Simulation summary

With r²SCAN, we obtain for orthorhombic Ba₂MgInZn₂Ga₄ in C222 (-1% biaxial strain in the (001) plane) a lowest optical phonon at the zone centre (negative if imaginary) of 56.66 cm⁻¹.
Calculations on Pb2Cd(BO3)2 in C2/m with r²SCAN yield a formation energy of -1.88 eV per atom.
With r²SCAN, we obtain for tetragonal ZnInGa₃ in I4mm an interband ε2 (3 eV) of 11 and an interband ε2 (5 eV) of 2.2.
With HSE, we obtain for Ga on Zr's site next to Sr on Zr's site in monoclinic ZrO2 in P21/c (remark: the host may rearrange around Ga_Zr–Sr_Zr(0)) a net spin moment (charge 0) of 1 μB.
Calculations on the (010) surface plane of orthorhombic Cd₂ZnS₂Te in Imm2 (6.3 Å film) with HSE12+SOC yield a calculated smallest direct gap of 2.076 eV.
Calculations on tetragonal LaCeCu₂O₂Te₂ in P4mm with r2SCAN shifted to the HSE06 gap yield a refractive index at 589 nm (across c) of 2.86 and a refractive index at 589 nm (along c) of 2.82.
Calculations on orthorhombic Y₆Fe₂Ga in Immm with r²SCAN yield a bulk modulus of 54 GPa.
Calculations on tetragonal Ag₃Ga₂AlSe₆ in I4̄ with r²SCAN yield an electron Frohlich coupling of 0.314, an electron polaron binding of 8.6 meV, an electron polaron mass of 0.13 m_e, a hole Frohlich coupling of 0.649, a hole polaron binding of 18 meV and a mean longitudinal polar phonon of 27 meV.
Calculations on the (101) surface plane of aragonite-type neodymium borate (2 O termination above Nd, from the bulk band edges) with r²SCAN (remark: 4f levels left out) yield a surface electron affinity of 0.74 eV.
Calculations on trigonal CaMg₂Bi₂ in P3̄m1 with r2SCAN+rVV10 yield a calculated least direct gap of 1.15 eV and a calculated band gap with spin-orbit coupling of 0.47 eV.
With r²SCAN, we obtain for Rb2Se2O7 in C2/c a shear modulus of 10.4 GPa, a Young's modulus of 27.0 GPa, a Poisson ratio of 0.30, a density of 3.66 g/cm³, a hydrostatic bulk modulus of 21.7 GPa and a universal anisotropy index of 1.0.
With r2SCAN+rVV10, we obtain for triclinic C₁₂H₁₄O₅S in P1̄ a hole mass (at 3° from b) of 5.0 m_e and a hole mass (at 19° from the normal to the ab plane) of 5.5 m_e.
With r²SCAN, we obtain for orthorhombic SrCaCuGe₂Si in Fmmm a nearest neighbours (Cu–Si) of 2.25 Å, a nearest neighbours (Cu–Ge) of 2.36 Å, a nearest neighbours (Ca–Ge) of 3.23 Å and a nearest neighbours (Sr–Ge) of 3.31 Å.
With r2SCAN+U, we obtain for triclinic SrBiCr₂O₆ in P1 an elastic constant (C44) of 92.6 GPa, an elastic constant (C55) of 92.2 GPa, an elastic constant (C66) of 74.2 GPa, an elastic constant (C14) of 0.1 GPa, an elastic constant (C15) of 17.1 GPa and an elastic constant (C16) of 12.5 GPa.
With PET-OMAD-S (machine-learned potential), we obtain for SnPbScI7 in Cm a formation energy of -0.99 eV per atom.
With r²SCAN, we obtain for orthorhombic NbAuGaAl in Pmmm a states at Fermi level with spin-orbit coupling of 0.24 per eV per atom.
With r²SCAN, we obtain for Au_Ge in β-molybdenum digermanide in I4/mmm (1 in 18) a substitution energy of 1.81 eV.
Calculations on LaFe2Al in Pmma with r²SCAN yield an electrons per atom (filled shells, La 5d) of 2.4, a band centre from the Fermi level (filled shells, La 5d) of -2.09 eV, an electrons per atom (filled shells, La 4f) of 0.2, a band centre from the Fermi level (filled shells, La 4f) of -1.36 eV, an electrons per atom (filled shells, Fe 3d) of 6.7 and a band centre from the Fermi level (filled shells, Fe 3d) of -2.38 eV.
Calculations on TiCoSi in P-62m with r²SCAN yield a Neel temperature of 285 K, a mean field temperature of 408 K, a Curie Weiss temperature of 73 K, a magnon bandwidth of 396 meV, a fastest magnon speed of 81 km/s and a slowest magnon speed of 44 km/s.
With r²SCAN, we obtain for a chemically disordered alloy of CuIn₀.₅B₀.₅Se₂ in I4̄2d a volume of 20.5 Å³ per atom.
With r²SCAN, we obtain for orthorhombic Mn₃Fe in Pmmm an elastic constant (C11) of 170 GPa, an elastic constant (C12) of 75.0 GPa, an elastic constant (C13) of 40.8 GPa, an elastic constant (C22) of 94.5 GPa, an elastic constant (C23) of 72.4 GPa and an elastic constant (C33) of 129 GPa.
Calculations on YGG garnet with HSE06+D3 yield a calculated band gap of 5.52 eV. As measured, it has an optical gap of 5.93 eV (8 K, host exciton peak).
With HSE, we obtain for Ga on As's site next to Mg on Ga's site in zinc-blende GaAs in F-43m a net spin moment (charge +3) of 0 μB, a net spin moment (charge 0) of 1 μB, a net spin moment (charge -1) of 0 μB and a net spin moment (charge -2) of 1 μB.
Calculations on CuZn(110) bonded to Si₃N₄(0001) (β-silicon nitride type) with r2SCAN+rVV10 (remark: this method failed its lab check) yield a work of separation of 1.65 J/m², a work of adhesion (at most twice the metal's surface energy) of 1.65 J/m² and a contact angle of 89 degrees.